Laboratory data

Q: What unit cell volume has been measured for Fe2Ti (P63/mmc, Z = 4, polycrystal, minor phase in as-cast NdFe11Ti ingot, XRD Rietveld)?
A: 155.1 Å³, or 12.92 Å³ per atom.

Q: What unit cell volume has been measured for Li3N (P6/mmm, 4 atoms per cell, 293 K, powder X-ray diffraction)?
A: 44.66 Å³, or 11.16 Å³ per atom.

Q: What unit cell volume has been measured for Ca3Bi8Pd4 (Pbam, 30 atoms per cell, diffraction)?
A: 765 Å³, or 25.50 Å³ per atom.

Q: What unit cell volume has been measured for Lu8Te (P-62m, 9 atoms per cell, diffraction)?
A: 258.6 Å³, or 28.74 Å³ per atom.

Q: What unit cell volume has been measured for Se (metallic, hexagonal A8, P3121, 3 atoms per cell, 298 K)?
A: 81.8 Å³, or 27.27 Å³ per atom.

Q: What unit cell volume has been measured for Zr2AlC (P63/mmc, Z = 2, polycrystal, XRD)?
A: 139.4 Å³, or 17.43 Å³ per atom.

Q: What unit cell volume has been measured for LiH3C3SNO3F3 (P21/c, 60 atoms per cell, 173 K, diffraction)?
A: 762.8 Å³, or 12.71 Å³ per atom.

Q: What unit cell volume has been measured for Pt5InP (tetragonal, P4/mmm, 7 atoms per cell)?
A: 107.3 Å³, or 15.33 Å³ per atom.

Q: What unit cell volume has been measured for BaHo2NiO5 (Immm, 18 atoms per cell, diffraction)?
A: 245.9 Å³, or 13.66 Å³ per atom.

Q: What unit cell volume has been measured for C10H10ClNO2 (P-1, 48 atoms per cell, 100 K, diffraction)?
A: 480.9 Å³, or 10.02 Å³ per atom.

Q: What unit cell volume has been measured for YbMn4Al8 (CeMn4Al8 type, I4/mmm, 26 atoms per cell)?
A: 395.4 Å³, or 15.21 Å³ per atom.

Task: give the experimental result for ThIr5 (P6/mmm, 6 atoms per cell, diffraction).
Answer: unit cell volume 105.6 Å³, or 17.61 Å³ per atom

Q: What unit cell volume has been measured for N2H14NiC4O6Br2 (P21/c, Z = 2, 293 K, diffraction)?
A: 578.1 Å³, or 9.97 Å³ per atom.

Q: What unit cell volume has been measured for GaMn3C (cubic antiperovskite, Pm-3m, 5 atoms per cell)?
A: 58.59 Å³, or 11.72 Å³ per atom.

Q: What unit cell volume has been measured for PbTiO3 (tetragonal, P4mm, Z = 1)?
A: 62.92 Å³, or 12.58 Å³ per atom.

Q: What unit cell volume has been measured for Li2Sb (P-62c, 18 atoms per cell, diffraction)?
A: 356.9 Å³, or 19.83 Å³ per atom.

Q: What unit cell volume has been measured for Mg3Al2Si3O12 (Ia-3d, Z = 8, diffraction)?
A: 1505 Å³, or 9.40 Å³ per atom.

Q: What unit cell volume has been measured for AgBi2F12 (P-1, Z = 1, diffraction)?
A: 227.9 Å³, or 15.20 Å³ per atom.

Task: give the experimental result for Mg3Ce (BiF3 type, Fm-3m, Z = 4, X-ray diffraction).
Answer: unit cell volume 409.2 Å³, or 25.57 Å³ per atom

Task: give the experimental result for Ca4Mn3(BO3)3(CO3)O3 (gaudefroyite, P63, Z = 2).
Answer: unit cell volume 574.1 Å³, or 11.04 Å³ per atom

Task: give the experimental result for BaVSe3 (P63/mmc, Z = 2, 295 K).
Answer: unit cell volume 248.7 Å³, or 24.87 Å³ per atom

Q: What unit cell volume has been measured for CaMg(CO3)2 (dolomite, R-3, hexagonal axes, 30 atoms per cell)?
A: 323.8 Å³, or 10.79 Å³ per atom.

Q: What unit cell volume has been measured for NaTa3N5 (Cmcm, Z = 4, diffraction)?
A: 420.9 Å³, or 11.69 Å³ per atom.

Task: give the experimental result for Cu2S (γ, cubic, Fm-3m, Z = 4, 738 K).
Answer: unit cell volume 187.6 Å³, or 15.64 Å³ per atom